Computed values

crystal & symmetry & system & experiment & method & remark & computed band gap [eV] \\
\hline
MgZnSeS & P3m1, #156 & - & - & HSE06 & - & 2.86 \\
ZnCoO3 & P-1 & - & - & HSE06 & - & 2.42 \\
Nb3TeBr7 & P3m1 & - & - & rev-vdW-DF2 & - & 0.66 \\
Ag(BF4)Cl & P4/nmm & - & - & HSE06 & - & 1.42 \\
Ta₅WAs₂ & Immm, #71 & - & - & r2SCAN & - & 0.00 \\
Na₂MnGe₂Se₆ & I4/mcm, #140 & r2SCAN+rVV10 optimized structure & optical gap = 1.93 eV (an indirect gap, at an unstated temperature, by UV-vis-NIR spectroscopy) & r²SCAN0 & - & 3.25 \\
Sc₄SeS₄ & C2/m, #12 & - & - & r2SCAN & - & 0.00 \\
NaGa(TeO₃)₂ & Pbca, #61 & - & - & HSE06 & - & 4.36 \\
Pb₃SnTeSSe₂ & C2/m, #12 & - & - & HSE06 & - & 0.57 \\
1T-SnSe₂ & P3̄m1, #164 & +1.5% (101̄0) biaxial strain & unstrained SnSe2 (P-3m1): band gap = 1.02 eV & rev-vdW-DF2 & - & 0.28 \\
K3NbO4 & Imm2 & - & - & HSE06 & - & 4.24 \\
WFePt2 & I4/mmm & (100) surface, 5.7 Å film & - & PBEsol & - & 0.00 \\
CoGaSe₃ & Pnma, #62 & - & - & HSE06 & - & 1.64 \\
BaAuScTe₂Se & Cmcm, #63 & - & - & r²SCAN+rVV10 & - & 0.60 \\
Sc₃CoNi & Pmmn, #59 & - & - & r2SCAN & - & 0.00 \\
InGa₂TeSe₂ & P3m1, #156 & -1% (0001) biaxial strain & - & evGW@r²SCAN & - & 1.55 \\
Ca2Au7Ga2 & C2/m & - & - & r2SCAN & - & 0.00 \\
Pb₂CoZnO₂Se₂ & P3m1, #156 & - & - & HSE06 & not the ground state & 2.01 \\
MgBeS₂ & P4₁2₁2, #92 & - & - & DD-r²SCANH & - & 5.94 \\
Ho(SeO3)F & P21/c & - & - & HSE06 & 4f levels left out & 5.86 \\
V₄CrAl & P2/m, #10 & - & - & r2SCAN & - & 0.00 \\
AuSc₂NpO₈ & C2/m, #12 & - & - & HSE06 & - & 2.38 \\
BaCO₃ & Pmmn, #59 & - & - & HSE06 & - & 6.46 \\
Mo₂As₃P & Cm, #8 & - & - & HSE06 & - & 0.00 \\